Computed values

In2GaAsPSb [Cm, No. 8], sheared by +1.12% between the [100] and [010] axes by r2SCAN (remark: without LO-TO splitting) → highest zone-center phonon frequency 339 cm⁻¹
TaNbVN3 [P3, No. 143] by PBEsol (remark: without LO-TO splitting) → highest zone-center phonon frequency 695 cm⁻¹
W4Al3 [I4/mmm, No. 139] by PET-OMAD-S (machine-learned potential) (remark: without LO-TO splitting) → highest zone-center phonon frequency 364 cm⁻¹
Ga3AlSe2S2 [P3m1] by rev-vdW-DF2 (remark: without LO-TO splitting) → highest zone-center phonon frequency 425 cm⁻¹
TaWMo2S8 [P3m1] by rVV10 (remark: without LO-TO splitting) → highest zone-center phonon frequency 435 cm⁻¹
Pt3Rh [Pm-3m], at 4 GPa by HSE06 (remark: without LO-TO splitting) → highest zone-center phonon frequency 216 cm⁻¹
TaPd2Cu [I4/mmm, No. 139] by PET-OMat-S (machine-learned potential) (remark: without LO-TO splitting) → highest zone-center phonon frequency 215 cm⁻¹
W4Nb2C3Si3 [P3m1] by PET-MAD-S 1.6 (machine-learned potential) (remark: without LO-TO splitting) → highest zone-center phonon frequency 724 cm⁻¹
Hg2AsI2 [P-1, No. 2] by r2SCAN+D3(BJ) (remark: without LO-TO splitting) → highest zone-center phonon frequency 246 cm⁻¹
MgSnAs2 [Pna21, No. 33], lattice parameters set to MgGeAs2 values by PBEsol (remark: without LO-TO splitting) → highest zone-center phonon frequency 345 cm⁻¹
LaZrPd2Sb2 [P-3m1, No. 164] by r2SCAN (remark: without LO-TO splitting) → highest zone-center phonon frequency 174 cm⁻¹
MgGaON [Pca21] by r2SCAN (remark: without LO-TO splitting) → highest zone-center phonon frequency 707 cm⁻¹
Ca2Pt2Pd2P3 [I-4m2, No. 119] by PBEsol (remark: without LO-TO splitting) → highest zone-center phonon frequency 411 cm⁻¹
ZnLuAlS4 [I-4, No. 82] by PET-OMAD-S+D3(BJ) (machine-learned potential) (remark: without LO-TO splitting) → highest zone-center phonon frequency 476 cm⁻¹
Zr2Cu2In [P42/mnm, No. 136] by r2SCAN (remark: without LO-TO splitting) → highest zone-center phonon frequency 243 cm⁻¹
AgCuTiS3 [P21/m, No. 11] by r2SCAN (remark: has imaginary modes; without LO-TO splitting) → highest zone-center phonon frequency 365 cm⁻¹
MnFe(PO4)2 [Pmn21, No. 31] by r2SCAN+U (remark: without LO-TO splitting) → highest zone-center phonon frequency 1204 cm⁻¹
BeHg3Se2Te2 [Cmm2, No. 35] by PBEsol (remark: without LO-TO splitting) → highest zone-center phonon frequency 456 cm⁻¹
In2AlGaAs2Sb2 [Pm, No. 6], -3% biaxial strain parallel to (001) by PET-OMAD-S (machine-learned potential) (remark: without LO-TO splitting) → highest zone-center phonon frequency 336 cm⁻¹
Ti2CuAl3 [R-3m, No. 166], +1.5% biaxial strain parallel to (11-20) by MACE-MPA-0 (machine-learned potential) (remark: without LO-TO splitting) → highest zone-center phonon frequency 445 cm⁻¹
In4Ga3As7 [R3m, No. 160] by PBEsol (remark: without LO-TO splitting) → highest zone-center phonon frequency 256 cm⁻¹
K2HgSnSe4 [I-42m, No. 121], -1.5% biaxial strain parallel to (001) by PET-MAD-S 1.6 (machine-learned potential) (remark: without LO-TO splitting) → highest zone-center phonon frequency 235 cm⁻¹
ZnMn2F6 [P42/mnm, No. 136] by r2SCAN+U (remark: without LO-TO splitting) → highest zone-center phonon frequency 491 cm⁻¹
KN3 (potassium azide) [R-3m, No. 166] by PBEsol (remark: without LO-TO splitting) → highest zone-center phonon frequency 2205 cm⁻¹ [observed: KN3 (I4/mcm): highest zone-centre phonon 2002 cm⁻¹ (infrared)]